Calculated properties

[r²SCAN] Zr3GeO8 (space group I-42m) (remark: without LO-TO splitting): highest zone-center phonon = 763 cm⁻¹
[SevenNet-0 (machine-learned potential)] CdHg2Zn2Se5 (space group R3m) (remark: without LO-TO splitting): highest zone-center phonon = 198 cm⁻¹
[GGA-PBEsol] rubidium hexafluorotantalate(V) (space group Fm-3m), +2% uniaxial strain along [001] (remark: without LO-TO splitting): highest zone-center phonon = 678 cm⁻¹
[PET-OMAD-S (machine-learned potential)] Ag2Al2SSe3 (space group C2) (remark: without LO-TO splitting): highest zone-center phonon = 409 cm⁻¹
[PET-OMat-S (machine-learned potential)] kesterite Cu2ZnGeTe4, +1% biaxial strain in the (110) plane (remark: without LO-TO splitting): highest zone-center phonon = 200 cm⁻¹
[r2SCAN+rVV10] antimony(III) selenide (space group Fdd2) (remark: has imaginary modes; without LO-TO splitting): highest zone-center phonon = 208 cm⁻¹; vs lab value: Sb2Se3 (Pnma): highest zone-centre phonon = 213 cm⁻¹ (at 300 K, by Raman spectroscopy, on a single crystal)
[GGA-PBEsol] Rb2O8IBr (space group I-4m2) (remark: without LO-TO splitting): highest zone-center phonon = 860 cm⁻¹
[r2SCAN+D3(BJ)] C18H16S2 (space group P21/c), at 4.5 GPa (remark: without LO-TO splitting): highest zone-center phonon = 3258 cm⁻¹
[SevenNet-l3i5 (machine-learned potential)] Sc2CrN3 (space group I4/mmm) (remark: not the ground state; without LO-TO splitting): highest zone-center phonon = 607 cm⁻¹
[BEEF-vdW] Rh2ZnGa (space group P4/mmm) (remark: without LO-TO splitting): highest zone-center phonon = 223 cm⁻¹
[GGA-PBEsol] FeCu4In (space group F-43m) (remark: not the ground state; without LO-TO splitting): highest zone-center phonon = 359 cm⁻¹
[MACE-MPA-0 (machine-learned potential)] Ba3SrPd2O6 (space group C2) (remark: without LO-TO splitting): highest zone-center phonon = 453 cm⁻¹
[GGA-PBEsol] Cd2Mg3S2Te3 (space group R3m), +2% biaxial strain in the (0001) plane, other dimensions held (remark: without LO-TO splitting): highest zone-center phonon = 292 cm⁻¹
[r²SCAN] Cu2MnSbS4 (space group I-42m) (remark: has imaginary modes; without LO-TO splitting): highest zone-center phonon = 299 cm⁻¹
[GGA-PBEsol] Sc5InGaN7 (space group R3m) (remark: without LO-TO splitting): highest zone-center phonon = 648 cm⁻¹
[GGA-PBEsol] copper trifluoride (space group R-3c) (remark: without LO-TO splitting): highest zone-center phonon = 557 cm⁻¹
[r²SCAN] Zr2O(AsO4)2 (space group C2/m) (remark: without LO-TO splitting): highest zone-center phonon = 977 cm⁻¹
[GGA-PBEsol] CuAg (space group Pmma) (remark: without LO-TO splitting): highest zone-center phonon = 209 cm⁻¹
[PET-OMAD-S (machine-learned potential)] Rb2CaMgSb2 (space group P-4m2) (remark: without LO-TO splitting): highest zone-center phonon = 215 cm⁻¹
[r²SCAN] L12 TaRh3, -3.6% uniaxial strain along [110] (remark: without LO-TO splitting): highest zone-center phonon = 268 cm⁻¹
[HSE] Mo2CrMn3 (space group R-3m), -0.5% biaxial strain in the (0001) plane (remark: without LO-TO splitting): highest zone-center phonon = 300 cm⁻¹
[HSEsol] NbPt2 (space group I4/mmm) (remark: without LO-TO splitting): highest zone-center phonon = 181 cm⁻¹
[DFT-LDA] PtHgF6 (space group R-3) (remark: without LO-TO splitting): highest zone-center phonon = 596 cm⁻¹
[r²SCAN] HfZrSi2O8 (space group I-4m2) (remark: without LO-TO splitting): highest zone-center phonon = 1018 cm⁻¹; vs lab value: HfZrSi2O8 (alloy, I41/amd): highest zone-centre phonon = 1014 cm⁻¹ (Raman spectroscopy)
[r2SCAN+U+rVV10] titanium(III) oxybromide (space group Pmmn) (remark: without LO-TO splitting): highest zone-center phonon = 578 cm⁻¹; vs lab value: highest zone-centre phonon = 598 cm⁻¹ (single crystal, 100 K, polarized Raman scattering)
[r²SCAN] rock salt cadmium(II) oxide (remark: without LO-TO splitting): highest zone-center phonon = 264 cm⁻¹; vs lab value: highest zone-centre phonon = 262 cm⁻¹ (rocksalt, infrared measurements)
[HISS] rubidium tellurite (space group P321), -0.75% biaxial strain in the (0001) plane (remark: without LO-TO splitting): highest zone-center phonon = 829 cm⁻¹
[PET-OMat-S (machine-learned potential)] Ni2AgGa2 (space group P-3m1), on the lattice of Pt2AgGa2 (remark: without LO-TO splitting): highest zone-center phonon = 158 cm⁻¹
[PET-MAD-S 1.6 (machine-learned potential)] Ta2TiCo9 (space group P-3m1), -1.5% biaxial strain in the (0001) plane (remark: without LO-TO splitting): highest zone-center phonon = 302 cm⁻¹
[HSE] Sc2FeGaC (space group P4/mmm) (remark: without LO-TO splitting): highest zone-center phonon = 775 cm⁻¹
[HSE] Cu2Ga3 (space group P-3m1), +2.25% uniaxial strain along [0001], other dimensions held (remark: without LO-TO splitting): highest zone-center phonon = 198 cm⁻¹
[r²SCAN] ordered In0.5Al0.5P (space group P-4m2) (remark: without LO-TO splitting): highest zone-center phonon = 413 cm⁻¹